tetragonal Sr-Zn-Al compound Sr2Zn7Al (No. 115); DFT (LDA); V/N: 18.7 Å3/atom
hexagonal Ti-Ga-Al compound Ti6Ga2Al (No. 189); DFT-r2SCAN; V/N: 16.8 Å3/atom
CaPd6Si4 (P-6m2); DFT-r2SCAN; V/N: 15.3 Å3/atom
HfSnO4 (I41md); DFT-r2SCAN; V/N: 12.4 Å3/atom
PaZrI4 (Cm); r2SCAN+rVV10; V/N: 34.2 Å3/atom
Mn2PtPd (Pmmm); PET-OMat-S (machine-learned potential) (remark: not the ground state); V/N: 15.1 Å3/atom
Sc2Te3 (Immm); r2SCAN+rVV10; V/N: 30.0 Å3/atom; vs lab value: Sc2Te3 (Fddd): volume = 29.41 Å³/atom (298 K, diffraction)
cubic iron cobalt nitride (FeCo3N) (No. 221); DFT-r2SCAN; V/N: 10.3 Å3/atom
cubic francium cesium lead fluoride (FrCsPb2F6) (No. 225); PET-MAD-S 1.6 (machine-learned potential); V/N: 22.7 Å3/atom
Ca12Hf5GeO24 (P-1); DFT-r2SCAN; V/N: 12.9 Å3/atom
trigonal lithium hafnium arsenide (Li2HfAs2) (No. 164); HSEsol; V/N: 17.9 Å3/atom
ZrSn6 (Fm-3m); AM05; V/N: 26.1 Å3/atom